| Element | Electron affinity (eV) |
|---|---|
| potassium (K) | 0.50 |
| bismuth (Bi) | 0.94 |
| indium (In) | 0.38 |
| cerium (Ce) | 0.60 |
| lanthanum (La) | 0.56 |
| tin (Sn) | 1.11 |